{"formula": "HfFe6Ge6", "sg": "P6/mmm, no. 191", "case": "(10-11) surface plane, t_film = 7.5 Å", "xc": "PBEsol", "remark": "not the ground state", "surface energy γ [J/m²]": 1.72}
{"formula": "spinel Co2MnS4", "xc": "PBE", "formation energy [eV per atom]": -0.49}
{"formula": "IrPdSi2", "sg": "P4/mmm", "xc": "r2SCAN+SOC", "atomic volume [A^3/atom]": 13.6}
{"formula": "Rb2MnCl5", "sg": "P4/nmm, no. 129", "case": "double counting: following, kelvin: 600", "xc": "PBEsol+DMFT at 600 K, paramagnetic", "PM-phase electronic gap within DMFT [eV]": 1.3, "largest PM-state long-lived site magnetic moment along one axis calculated with DMFT [μ_B]": 4.0, "maximum DMFT instantaneous local moment √⟨m_z²⟩ [μ_B]": 4.11}
{"formula": "hexagonal close-packed Zn", "case": "[11-20] axis strained uniaxially by +3.6%", "xc": "PBE", "calculated band-gap energy [eV]": 0.00, "measured": "unstrained Zn (P63/mmc): band gap 0 eV (a metal, no gap)"}
{"formula": "WRuSi4", "sg": "C2/m, no. 12", "xc": "PET-MAD-S 1.6 (machine-learned potential)", "Voigt–Reuss–Hill shear modulus [GPa]": 91.11, "isotropic Young's modulus in the Voigt–Reuss–Hill (VRH) scheme [GPa]": 234.1}
{"formula": "alpha-Mg3Sb2", "case": "at 1 GPa", "xc": "PBEsol", "C44 [GPa]": 18.36, "Voigt-Reuss-Hill Poisson ratio ν_VRH": 0.320, "longitudinal sound velocity v_l (polycrystalline) [km s⁻¹]": 4.298, "polycrystalline shear wave velocity [km s⁻¹]": 2.212, "Debye temperature from elastic wave velocities [K]": 251.3, "measured": "Mg3Sb2 (P-3m1) at ambient pressure: longitudinal speed of sound 3.79 km/s, transverse speed of sound 1.984 km/s (polycrystal, resonant ultrasound spectroscopy), Debye temperature 241 K (single crystal, calorimetric, T^3 term of low-temperature heat capacity)"}
{"formula": "Ba(O2)3", "sg": "C2/c", "xc": "r²SCAN", "maximum local magnetic moment [μ_B]": 0.47, "spontaneous magnetization [T]": 0.41}